Computed values

AcBi2NiReO9 (P2_1)
functional: r2SCAN+U
density: 8.80 g cm⁻³
E_hull (compound itself excluded from the hull): 16 meV atom⁻¹

ZrSnSe2S (Pnma)
functional: HSE06+D3
calculated bandgap: 1.15 eV

rhodium copper antimonide (Rh3CuSb2) (P-3m1)
functional: r2SCAN+rVV10
volume: 15.6 Å³/atom

MnVO3-II, double counting: following, kelvin: 600
functional: PBEsol+DMFT at 600 K, paramagnetic
paramagnetic DMFT band gap: 0.0 eV
largest screened local moment along one axis from paramagnetic DMFT: 4.8 Bohr magnetons
max. local √⟨m_z²⟩ (DMFT): 4.84 Bohr magnetons

zinc-blende AlP (F-43m), uniaxially strained by +2% along [001]
functional: GW (G₀W₀@LDA)
calculated direct band gap: 3.867 eV
experimental value: unstrained AlP (F-43m): smallest direct gap = 3.56 eV (300 K)

wolframite InNbO4
functional: r2SCAN with independent particles and G0W0's gap, at long wavelengths
independent-particle birefringence Δn in the long-wavelength limit: 0.082
long-wavelength refractive index (IPA): 2.12

La-Ni-Ga compound La3Ni4Ga2 (C2/m)
functional: DFT (r2SCAN)
intrinsic resistivity at 300 K: 99.3 μΩ-cm

potassium iron sulfide (KFe4S5) (C2/m)
functional: DFT (r2SCAN)
magnetic moment: 0.00 μ_B/atom

GeSSe (P3m1), sheet, 3 layers
functional: MACE-MPA-0+D3(BJ) (machine-learned potential)
energy of cleavage: 0.47 J/m²

Rb2TlLuF6 (P-1)
functional: hybrid DFT (HSE06)
magnetic moment: 0.00 μ_B/atom

cesium potassium zinc phosphide (Cs2K2ZnP2) (R-3m)
functional: r2SCAN+rVV10, from the elastic constants
longitudinal sound velocity v_l (polycrystalline average): 3.01 km s⁻¹
shear-wave speed in the polycrystal: 1.65 km s⁻¹
Θ_D (elastic): 160 K

gallium sulfide (Ga6S7) (P-3m1), gap: own, wavelength: 1550, thickness: 500
functional: r2SCAN with independent particles and r2SCAN's gap, at long wavelengths
long-wavelength refractive index (IPA): 2.54
independent-particle birefringence Δn in the long-wavelength limit: 0.011

radium palladium phosphide (RaPd2P2) (P4/mmm)
functional: linear response in PBEsol
electron-phonon coupling constant λ: 0.33

ScAlO3 (R3c), Sn substituting for Al, 1 in 8
functional: r2SCAN0
calculated widest band gap in the vicinity of the Fermi level: 4.162 eV
calculated HOMO-LUMO energy gap ΔE_HL: 2.384 eV
net magnetic moment of the simulation cell (spin only): 1 Bohr magnetons
largest single-site spin moment (m_max): 0.307 Bohr magnetons

Li-Ag compound LiAg7 (Fm-3m), at the lattice parameters of LiPt7
functional: DFT (PBEsol)
DOS near E_F (about ±0.2 eV): 0.281 states/eV per atom

Sr2Ta2O7 (Cmc21)
functional: r2SCAN+rVV10
magnetic moment: 0.00 μ_B/atom

hexagonal LaCl3
functional: DFT (PBE)
elastic stiffness c33: 64.54 GPa
elastic stiffness c44: 22.22 GPa
Poisson's ratio from the Hill-averaged bulk and shear moduli: 0.284
polycrystalline longitudinal elastic wave velocity v_l: 3.774 km s⁻¹
transverse sound velocity v_t of the polycrystalline aggregate: 2.072 km s⁻¹
Debye temperature Θ_D from the average sound velocity: 228.1 K
experimental value: Debye temperature = 118.7 K (calorimetric, from low-temperature heat capacity)

barium ytterbium cadmium antimonide (BaYbCdSb2) (Cmc2_1)
functional: DFT (r2SCAN)
density: 6.73 g cm⁻³
E_hull (compound itself excluded from the hull): -27 meV atom⁻¹
energy of cohesion: 3.09 eV/atom
DOS(E_F): 0.24 per eV per atom

ThCr2Si2-type BaRh2As2 (I4/mmm)
functional: DFT (r2SCAN)
density: 7.65 g cm⁻³
E_hull (compound itself excluded from the hull): -102 meV atom⁻¹
energy of cohesion: 4.67 eV/atom
DOS(E_F): 0.65 per eV per atom

AlBNAs (R3m)
functional: mBJ
calculated direct band gap: 1.463 eV

calcium beryllium arsenide (Ca2BeAs2) (Ibam), temperature: 300
functional: Boltzmann equation in PET-MAD, on a structure that the potential relaxed and DFT didn't
mean lattice thermal conductivity κ_L at 300 K (BTE, machine learning potential): 4.13 W m-1 K-1
MLIP-BTE lattice thermal conductivity κ_L in the best-conducting direction at 300 K: 4.46 W m-1 K-1
lattice thermal conductivity along the least conductive direction at 300 K (BTE, machine-learned potential): 3.53 W m-1 K-1
MLIP-based Boltzmann-transport lattice thermal conductivity anisotropy (highest/lowest direction) at 300 K: 1.27
mean lattice contribution to the thermal conductivity at 300 K with all elements monoisotopic (Boltzmann equation, machine-learnt potential): 4.17 W m-1 K-1
mean relative phonon linewidth at 300 K (BTE, machine-learning potential): 1.0 %

MnF2 (P-31m)
functional: r2SCAN+U
density: 3.99 g cm⁻³
E_hull (compound itself excluded from the hull): 31 meV atom⁻¹
experimental value: MnF2 (P42/mnm): density = 3.98 g/cm³ (single crystal)

ordered GaTe0.5Se0.5 (P-3m1), two-dimensional structure, N = 3 layers
functional: PET-OMAD-S+D3(BJ) (machine-learned potential)
energy of cleavage: 0.56 J/m²

ordered LiBa0.5Sr0.5P (P-3m1)
functional: hybrid DFT (HSE06)
calculated min. direct gap: 1.84 eV

V2WCN2 (P3m1)
functional: DFT (r2SCAN)
ΔH_f: -0.87 eV/atom

europium manganese phosphide (EuMn2P2) (P-3m1)
functional: DFT (r2SCAN)
ΔH_f: -1.02 eV/atom

Bi2InAlSe6 (P3m1)
functional: HSE06 with spin-orbit coupling
difference between the minimum direct gap and the fundamental gap (HSE06+SOC): 0.10 eV
valence-band-edge valley splitting calculated with HSE06: 0.000 meV

thallium actinium tin chloride (TlAcSnCl6) (P3)
functional: hybrid DFT (HSE06)
calculated min. direct gap: 4.11 eV

ordered Hf0.5Ti0.5IrAs (R3m)
functional: r2SCAN+rVV10
density: 11.78 g cm⁻³
E_hull (compound itself excluded from the hull): 11 meV atom⁻¹
energy of cohesion: 6.44 eV/atom

cadmium tin fluoride (CdSnF4) (Aem2)
functional: r2SCAN+rVV10
volume: 14.7 Å³/atom

sodium beryllium nitride (NaBeN) (P6_3/mmc)
functional: DFT (r2SCAN)
ΔH_f: -0.67 eV/atom

rock-salt BaS (Fm-3m)
functional: DFT (PBE)
volume: 33.2 Å³/atom
experimental value: volume = 32.58 Å³/atom (diffraction)